Simulation summary

* FeGaRh<sub>2</sub>O<sub>6</sub> (space group Pc, #7): r²SCAN+U with independent particles and r²SCAN+U's gap polarization anisotropy of the absorption onset 0.03 eV, high-frequency dielectric constant ε<sub>∞</sub> in the independent-particle approximation 8.79, optical absorption coefficient α at 589 nm 16.94 per μm, maximum theoretical power conversion efficiency (PCE) of a solar absorber layer 50 nm thick 22.2 %
* Ag<sub>2</sub>HgSiTe<sub>4</sub> (space group I-4, #82): r²SCAN+rVV10 with independent particles and HSE06's gap polarization anisotropy of the absorption onset 0.01 eV, high-frequency dielectric constant ε<sub>∞</sub> in the independent-particle approximation 9.93, maximum theoretical power conversion efficiency (PCE) of a solar absorber layer 500 nm thick 31.5 %, optical absorption coefficient α at 589 nm 13.90 per μm
* Mg3NiO4 (space group Pm-3m), gap: G0W0, wavelength: 248, thickness: 500: r²SCAN with independent particles and G0W0's gap polarization anisotropy of the absorption onset 0.00 eV, optical absorption coefficient α at 248 nm 81.03 per μm, maximum theoretical power conversion efficiency (PCE) of a solar absorber layer 500 nm thick 0.0 %, high-frequency dielectric constant ε<sub>∞</sub> in the independent-particle approximation 3.48, Abbe number 27.7
* K12Pr10Se3S20 (space group P2), gap: HSE06, wavelength: 589, thickness: 500: r²SCAN+rVV10 with independent particles and HSE06's gap polarization anisotropy of the absorption onset 0.83 eV, optical absorption coefficient α at 589 nm 1.59 per μm, maximum theoretical power conversion efficiency (PCE) of a solar absorber layer 500 nm thick 17.4 %, high-frequency dielectric constant ε<sub>∞</sub> in the independent-particle approximation 4.88
* BiCuP2Te6 (space group R-3), gap: HSE06, wavelength: 589, thickness: 500: r²SCAN+rVV10 with independent particles and HSE06's gap polarization anisotropy of the absorption onset 0.25 eV, optical absorption coefficient α at 589 nm 25.74 per μm, maximum theoretical power conversion efficiency (PCE) of a solar absorber layer 500 nm thick 24.7 %, high-frequency dielectric constant ε<sub>∞</sub> in the independent-particle approximation 14.28
* In<sub>2</sub>TaNbO<sub>6</sub> (space group R3, #146): r²SCAN with independent particles and HSE06's gap polarization anisotropy of the absorption onset 0.08 eV, high-frequency dielectric constant ε<sub>∞</sub> in the independent-particle approximation 4.76, maximum theoretical power conversion efficiency (PCE) of a solar absorber layer 500 nm thick 4.2 %, optical absorption coefficient α at 589 nm 0.00 per μm
* Cu<sub>3</sub>TaTe<sub>3</sub>S (space group R3m, #160), gap: own, wavelength: 589, thickness: 500: r²SCAN with independent particles and HSEsol's gap polarization anisotropy of the absorption onset 0.03 eV, optical absorption coefficient α at 589 nm 0.00 per μm, maximum theoretical power conversion efficiency (PCE) of a solar absorber layer 500 nm thick 7.7 %, high-frequency dielectric constant ε<sub>∞</sub> in the independent-particle approximation 8.27
* CuO (space group I4<sub>1</sub>/acd, #142): r²SCAN+U with independent particles and r²SCAN+U's gap polarization anisotropy of the absorption onset 0.03 eV, high-frequency dielectric constant ε<sub>∞</sub> in the independent-particle approximation 8.19, optical absorption coefficient α at 589 nm 17.45 per μm, maximum theoretical power conversion efficiency (PCE) of a solar absorber layer 30 nm thick 16.5 %; vs measured: CuO (C2/c): electronic permittivity = 6.45 (polycrystal, ellipsometry)